Calculated properties

Ni₄Ir₂Pt₃ intermetallic (C2/m) | r²SCAN | distance to the convex hull 63 meV atom⁻¹ | cohesive energy 5.57 eV/atom | N(EF) 0.96 per eV per atom | bare linear specific-heat coefficient γb 20.25 mJ/(mol K²) | crystal density 16.75 g/cc | SOC-corrected formation energy -0.031 eV/atom
La₂NiOs₃ intermetallic (R3̄m) | r²SCAN, quasi-harmonic to first order, at constant pressure, with the electrons' part, if any | constant-pressure heat capacity Cp at room temperature computed with the r2SCAN functional 150.0 J/(mol K)
ZrTeS₂ (P2₁/m) | r²SCAN+rVV10 | vibrational entropy at 50 K 12.8 J/(mol K) | vibrational entropy at 100 K 40.0 J/(mol K) | vibrational entropy at 200 K 88.8 J/(mol K) | vibrational entropy at 298 K 123.6 J/(mol K) | vibrational entropy at 600 K 190.4 J/(mol K) | vibrational entropy at 1000 K 240.4 J/(mol K)
Sc₄Ni₅Al intermetallic (P4/mmm) | r²SCAN | distance to the convex hull 59 meV atom⁻¹ | cohesive energy 4.78 eV/atom | N(EF) 0.58 per eV per atom | bare linear specific-heat coefficient γb 13.7 mJ/(mol K²) | crystal density 5.60 g/cc
V₄N₂PAs (P6̄m2), (112̄0) surface plane, 4.5 Å thick | PBEsol+DMFT | electronic specific heat coefficient 29.904 mJ/(mol K²)
strontium nickel gold phosphide Sr₂NiAuP₂ (P6̄m2) | r²SCAN | distance to the convex hull 68 meV atom⁻¹ | cohesive energy 4.03 eV/atom | N(EF) 0.28 per eV per atom | bare linear specific-heat coefficient γb 3.96 mJ/(mol K²) | crystal density 6.30 g/cc | SOC-corrected formation energy -0.969 eV/atom
vanadium tin selenide VSn₂Se₆ (C2/m), uniaxial strain ε = +2% along [010] | PBEsol+DMFT | electronic specific heat coefficient 32.796 mJ/(mol K²)
TaCr₂ intermetallic (Fd3̄m) | PBEsol+DMFT | electronic specific heat coefficient 8.850 mJ/(mol K²)
Cs6VF12 (R-3) | r²SCAN | distance to the convex hull 58 meV atom⁻¹ | cohesive energy 3.80 eV/atom | N(EF) 0.42 per eV per atom | bare linear specific-heat coefficient γb 18.8 mJ/(mol K²) | crystal density 3.33 g/cc
RuCo₆Ag₃ intermetallic (P3m1) | PBEsol+DMFT | electronic specific heat coefficient 124.5 mJ/(mol K²)
hafnium rhodium arsenide HfRhAs, (101̄0) surface slab, around 11 Å in thickness, indices relative to the ordered structure's axes | PBEsol+DMFT | electronic specific heat coefficient 5.643 mJ/(mol K²)
C49 TiSi₂ (Cmcm), +1% (100) biaxial strain | PBEsol+DMFT | electronic specific heat coefficient 1.848 mJ/(mol K²); vs measured: TiSi2 (Fddd): Sommerfeld coefficient 3.36 mJ/(mol K²) (from 1.6 to 22 K, from the heat capacity, on a single crystal)
Y2Ag (P4/mmm) | r²SCAN | distance to the convex hull 29 meV atom⁻¹ | cohesive energy 3.90 eV/atom | N(EF) 0.73 per eV per atom | bare linear specific-heat coefficient γb 5.19 mJ/(mol K²) | crystal density 5.80 g/cc
lanthanum gold germanide LaAuGe (P6₃mc) | r²SCAN | Cv (T = 50 K) 38.7 J/(mol K) | Cv (T = 100 K) 60.3 J/(mol K) | Cv (T = 200 K) 70.5 J/(mol K) | Cv (T = 298 K) 72.9 J/(mol K) | Cv (T = 600 K) 74.4 J/(mol K) | Cv (T = 1000 K) 74.7 J/(mol K)
LaRuIrAsP (C222₁) | PBEsol+DMFT | electronic specific heat coefficient 4.290 mJ/(mol K²)
YInBi₂ intermetallic (P4/mmm) | r²SCAN+rVV10 | distance to the convex hull 101 meV atom⁻¹ | cohesive energy 3.51 eV/atom | N(EF) 0.46 per eV per atom | bare linear specific-heat coefficient γb 4.36 mJ/(mol K²) | crystal density 8.99 g/cc | SOC-corrected formation energy -0.476 eV/atom
Zr₃Fe₈Ir intermetallic (R3m) | r²SCAN | distance to the convex hull 57 meV atom⁻¹ | cohesive energy 5.34 eV/atom | N(EF) 0.72 per eV per atom | bare linear specific-heat coefficient γb 20.5 mJ/(mol K²) | crystal density 8.84 g/cc | SOC-corrected formation energy -0.217 eV/atom
Mg₅InSn₂ intermetallic (Immm) | r²SCAN | distance to the convex hull 159 meV atom⁻¹ | cohesive energy 2.25 eV/atom | N(EF) 0.33 per eV per atom | bare linear specific-heat coefficient γb 6.32 mJ/(mol K²) | crystal density 4.14 g/cc | SOC-corrected formation energy -0.070 eV/atom
Sr2Ti4O9F2 (C2/m) | r²SCAN | Cv (T = 50 K) 51 J/(mol K) | Cv (T = 100 K) 141 J/(mol K) | Cv (T = 200 K) 267 J/(mol K) | Cv (T = 298 K) 330 J/(mol K) | Cv (T = 600 K) 394 J/(mol K) | Cv (T = 1000 K) 413 J/(mol K)
Ti2N (P-3m1) | PBEsol+DMFT | electronic specific heat coefficient 11.058 mJ/(mol K²)
lanthanum nickel iridium arsenide LaNiIrAs₂ (P4/nmm) | r²SCAN | distance to the convex hull 10 meV atom⁻¹ | cohesive energy 5.19 eV/atom | N(EF) 0.28 per eV per atom | bare linear specific-heat coefficient γb 3.35 mJ/(mol K²) | crystal density 10.2 g/cc | SOC-corrected formation energy -0.896 eV/atom
Mn₂Fe₃Al₄ intermetallic (P3̄m1), under 8 GPa pressure | PBEsol+DMFT | electronic specific heat coefficient 78.471 mJ/(mol K²)
ordered Ba₀.₅Sr₀.₅Zn (P4/mmm) | r²SCAN | distance to the convex hull 58 meV atom⁻¹ | cohesive energy 1.84 eV/atom | N(EF) 0.67 per eV per atom | bare linear specific-heat coefficient γb 3.14 mJ/(mol K²) | crystal density 4.67 g/cc
Sr₃Au₄In intermetallic (Immm) | r²SCAN | distance to the convex hull 95 meV atom⁻¹ | cohesive energy 3.37 eV/atom | N(EF) 0.47 per eV per atom | bare linear specific-heat coefficient γb 8.80 mJ/(mol K²) | crystal density 8.19 g/cc | SOC-corrected formation energy -0.680 eV/atom
lanthanum vanadium germanide LaVGe (P4/nmm) | r²SCAN | distance to the convex hull 141 meV atom⁻¹ | cohesive energy 4.72 eV/atom | N(EF) 0.66 per eV per atom | bare linear specific-heat coefficient γb 4.62 mJ/(mol K²) | crystal density 6.43 g/cc
CaGa2P2 (P63/mmc) | r²SCAN | Cv (T = 50 K) 25.0 J/(mol K) | Cv (T = 100 K) 64.0 J/(mol K) | Cv (T = 200 K) 101.5 J/(mol K) | Cv (T = 298 K) 113.0 J/(mol K) | Cv (T = 600 K) 121.5 J/(mol K) | Cv (T = 1000 K) 123.5 J/(mol K)
Zr₂Ni₃CuAl₂ intermetallic (P3m1) | r²SCAN | distance to the convex hull 0.0 meV atom⁻¹ | cohesive energy 5.14 eV/atom | N(EF) 0.36 per eV per atom | bare linear specific-heat coefficient γb 6.88 mJ/(mol K²) | crystal density 6.73 g/cc
lithium barium rhenium nitride LiBa₂ReN₄ (P2₁/m) | r²SCAN | vibrational entropy at 50 K 23.2 J/(mol K) | vibrational entropy at 100 K 65.6 J/(mol K) | vibrational entropy at 200 K 139.2 J/(mol K) | vibrational entropy at 298 K 196.0 J/(mol K) | vibrational entropy at 600 K 316.0 J/(mol K) | vibrational entropy at 1000 K 412.0 J/(mol K)
HfFe₄Rh intermetallic (F4̄3m) | r²SCAN | distance to the convex hull 99 meV atom⁻¹ | cohesive energy 5.29 eV/atom | N(EF) 0.69 per eV per atom | bare linear specific-heat coefficient γb 9.78 mJ/(mol K²) | crystal density 10.33 g/cc | SOC-corrected formation energy -0.219 eV/atom
yttrium aluminum silicide Y₂AlSi (Amm2) | r²SCAN | distance to the convex hull 0.0 meV atom⁻¹ | cohesive energy 4.86 eV/atom | N(EF) 0.33 per eV per atom | bare linear specific-heat coefficient γb 3.12 mJ/(mol K²) | crystal density 4.12 g/cc
lanthanum silver gold silicide La₂AgAuSi₂ (P6̄m2) | r²SCAN | distance to the convex hull 4 meV atom⁻¹ | cohesive energy 4.69 eV/atom | N(EF) 0.29 per eV per atom | bare linear specific-heat coefficient γb 4.14 mJ/(mol K²) | crystal density 7.51 g/cc | SOC-corrected formation energy -0.792 eV/atom
Nb3Rh (Pm-3n) | first-order quasi-harmonic phonons in HSE06 (with r²SCAN's k-mesh correction) | αL (directional avg., 300 K, HSE06) 5.4 ppm/°C | mean linear thermal expansion coefficient from 300 to 1000 K calculated with HSE06 5.6 ppm/°C | Grüneisen γ (300 K, HSE06) 1.53 | HSE06 thermal pressure coefficient at room temperature 3.58 MPa/K | B_Reuss at room temperature from HSE06 219.2 GPa | constant-pressure heat capacity Cp at room temperature (HSE06) 96.0 J/(mol K)